r²SCAN run on La3ZnSn3 (C2/m, No. 12) finished: plasma energy = 1.73 eV, rms Fermi velocity ⟨v_F²⟩^(1/2) = 2.37 ×10⁵ m/s, product of electrical resistivity ρ and carrier mean free path λ = 42.4 ×10⁻¹⁶ Ω m², minimum plasma frequency = 1.23 eV, max. plasma freq. = 2.19 eV, resistivity–mean free path product along the best axis = 28.5 ×10⁻¹⁶ Ω m²
DD-RSH-CAM run on tetragonal zirconium(IV) oxide, substitutional Gd on the Zr site (GdZr) (remark: 4f levels left out) finished: E(−/+) - E_VBM = 1.87 eV, E_CBM - E(−/+) = 4.79 eV
r²SCAN run on Cu3Ti(PO4)4 (Pm) finished: bulk modulus = 45 GPa
r²SCAN run on FePd5S (P4/mmm) finished: elastic tensor component C11 = 216 GPa, elastic tensor component C12 = 150 GPa, elastic tensor component C13 = 129 GPa, elastic tensor component C33 = 224 GPa, elastic tensor component C44 = 53.7 GPa, elastic tensor component C66 = 80.5 GPa
r2SCAN and HSE06 run on Ca2ScRuO6 (P21/c) finished: ε_inf = 5.18, ε_ionic = 20.0, refractive index n = 2.28, linear birefringence = 0.034, reflectivity below the band gap = 0.152, electronic polarizability αe = 16.4 Å³ per formula unit
MACE-MPA-0 (machine-learned potential) run on Ru5Co3PtNi (P4mm, No. 99) finished: single-crystal elastic constant C44 = 171.3 GPa, Hill-averaged Poisson ratio = 0.290, polycrystalline longitudinal elastic wave velocity vl = 6.060 km/s, aggregate shear-wave velocity VS = 3.296 km/s, elastic-constant Debye temperature TD = 466.6 K
HSE run on ZrGaTl2 (I4/mmm, No. 139) finished: volume per atom = 21.7 Å^3/atom
r2SCAN+rVV10 with HSE06 band edges run on rock-salt PbTe (Fm-3m), F on Te's site, in the growth that favours it most finished: defect formation energy at mid-gap = 0.94 eV
HSE06+D3(BJ) run on W3S4Te2 (Cm, No. 8), substitutional Bi on the Te site (BiTe) (site 1 of 2), 1 of 6 replaced (remark: doubtful: the cell isn't fully relaxed) finished: calculated largest Eg near the Fermi energy = 0.672 eV, calculated gap between the highest occupied and lowest unoccupied levels = 0.304 eV, net magnetic moment of the simulation cell (spin only) = 1 Bohr magnetons, max. atomic spin moment ms = 0.210 Bohr magnetons
PET-MAD-S 1.6 (machine-learned potential) run on Hf2NbN3 (Immm) finished: lowest optical-branch frequency at the BZ center (negative for an imaginary mode) = -92.35 cm⁻¹
HSE run on Ge(SeO3)2 (P21/c) finished: calculated minimum direct band gap = 5.86 eV, calculated E_gap with SO coupling = 5.82 eV [experiment: band gap 5.27 eV (powder, optical diffuse reflectance)]
r²SCAN run on Y3HfN4 (Cmmm, No. 65) finished: ρ (I ∥ a) at room temperature = 15 uOhm cm, resistivity ρb at room temperature = 16 uOhm cm, electrical resistivity along the c axis at room temperature = 15 uOhm cm
r2SCAN+rVV10 run on niobium(IV) selenide (R-3m, No. 166) finished: M_tot (monolayer) = 0.43 μB per formula unit, layer thickness z_max − z_min from atomic coordinates = 3.29 Å, layer strain upon isolation from the bulk = 0.4 %, interlayer d-spacing of the bulk = 6.45 Å, min. interlayer contact length = 3.73 Å
r2SCAN+rVV10 run on Cu3PdSbSe5 (P3m1) finished: E_form = -0.16 eV per atom
MS2 run on Li5PS (P4/mmm) finished: electron band mass = 0.49 m_e
r2SCAN+rVV10 run on Cr4Sb2P3 (Pmn2_1, No. 31) finished: largest local moment = 3.18 Bohr magnetons, μ0M = 0.23 T, absolute spin polarisation at the Fermi level = 13 %, magnetic energy difference ΔE = E_other − EFM (lowest-energy other order) = -54 meV per magnetic atom
HSE06 + spin-orbit coupling run on ordered In0.25Al0.75N (Cm, No. 8), hole-type charge carriers finished: maximum PF/τ at room temperature = 12 ×10¹⁰ W/(m K² s), maximum PF/τ at 600 K = 24 ×10¹⁰ W/(m K² s), maximum PF/τ at 900 K = 40 ×10¹⁰ W/(m K² s)
r2SCAN + spin-orbit coupling run on IrPd5 (Cmmm) finished: magnetic hardness parameter κ = 6.38, upper limit of the energy product = 12 kJ/m³, spin magnetization = 0.24 T
r2SCAN+rVV10 run on Pb2In3SbS8 (R3m, No. 160) finished: Sb NQCC (absolute value) = 276 MHz, Sb NQR frequency ν_NQR (highest line) = 82.8 MHz
r²SCAN run on Fe5Si3 (I4/mcm) finished: calculated E_gap = 0.00 eV [experiment: Fe5Si3 (P63/mcm): band gap 0 eV (metallic, no gap)]
r²SCAN run on ScZr2 (P63/mmc) finished: E_form = 0.05 eV per atom
r²SCAN run on Ba3ZnIrO6 (C2/c, No. 15) (remark: In frozen waves, with the same functional and other k-points, the mode nearest to the one at 584 cm⁻¹ lies at 546, so that frequency is doubtful) finished: percent a-axis strain at 1% volumetric strain = 0.21, percent change in lattice parameter b per 1% change in volume = 0.24, Δc/c (%) per 1% ΔV/V = 0.55
GGA-PBEsol run on Cu3Au-type NbIr3, under biaxial strain of +2.25% in the (001) plane, other dimensions fixed finished: lowest optical-branch frequency at the BZ center (negative for an imaginary mode) = 119.2 cm⁻¹
AM05 run on BaNi2As2 (P-3m1, No. 164) finished: density of states within about 0.2 eV of the Fermi energy = 0.604 states/eV per atom
r²SCAN run on Nb6MnFe (I4/mmm, No. 139) finished: elastic tensor component C11 = 170 GPa, elastic tensor component C12 = 126 GPa, elastic tensor component C13 = 114 GPa, elastic tensor component C33 = 243 GPa, elastic tensor component C44 = 28.4 GPa, elastic tensor component C66 = 56.3 GPa
r²SCAN run on SrPt2Al3 (C2/m, No. 12) finished: maximum ρλ over the transport axes = 45.9 ×10⁻¹⁶ Ω m²
r2SCAN+rVV10 run on Fm-3m BaTe(100) on P2/c ScNbO4(110), fit 2 finished: ideal work of separation (W_sep) = 0.649 J/m², shortest interfacial contact distance = 2.58 Å, interfacial dipole energy = -0.299 eV
r2SCAN+rVV10 run on VTe (P4/nmm) finished: average Bader volume of V = 13.6 Å³, average Bader volume of Te = 37.3 Å³
r2SCAN+rVV10 run on La3SnN2 (Pmmn, No. 59) finished: elastic tensor component C11 = 106 GPa, elastic tensor component C12 = 55.4 GPa, elastic tensor component C13 = 47.5 GPa, elastic tensor component C22 = 141 GPa, elastic tensor component C23 = 28.6 GPa, elastic tensor component C33 = 57.6 GPa
r2SCAN with HSE06 band edges run on Al2AsP (P-4m2), As on Al's site, in the growth that favours it most finished: charge-state +2 formation energy (EF at the VB maximum) = -0.21 eV, charge-state +1 formation energy (EF at the VB maximum) = 0.44 eV, charge-state 0 formation energy (EF at the VB maximum) = 1.61 eV, charge-state -1 formation energy (EF at the VB maximum) = 4.04 eV, charge-state -2 formation energy (EF at the VB maximum) = 6.34 eV
r²SCAN run on AgTaO3 (R-3c), (01-15) surface finished: valence band maximum below the vacuum level = 6.10 eV
r²SCAN run on Sc2PdZn (P4/mmm, No. 123) finished: partial DOS of Sc 3d states at EF per eV and Sc atom = 0.77, partial DOS of Pd 4d states at EF per eV and Pd atom = 0.16, partial DOS of Zn 3d states at EF per eV and Zn atom = 0.015